DFT results

Within r2SCAN, HfMo2O6 [P21/c] is found to have a volume of 11 Å³/atom.

SnCoHf [No. 189] was studied in r2SCAN, where its volume equals 17 Å³/atom.

Within r2SCAN, SrCaAg2As2 [P-3m1] is found to have a volume of 24 Å³/atom.

gupeiite (Fe$_3$Si) was studied in r2SCAN, where its volume equals 11 Å³/atom. Measurements on it find a volume of 11.34 Å³/atom (diffraction).